DFT results

Cr2CoIr8 (C2/m)
functional: DFT-r2SCAN
calculated Eg^SOC: 0.00 eV

LiRuGa₂ (Fm3̄m)
functional: DFT-r2SCAN
volume: 14 Å³/atom
measured: volume = 14.03 Å³/atom (diffraction)

KBiPdCl₆ (P312)
functional: r²SCAN+rVV10
total magnetic moment per atom: 0.0 Bohr magnetons per atom

FeCmO₃ (Pnma)
functional: r²SCAN+U shifted to the HSE06 gap
index of refraction along a at a wavelength of 589 nm: 2.40
n (E ∥ b, λ = 589 nm): 2.37
nc(589 nm): 2.39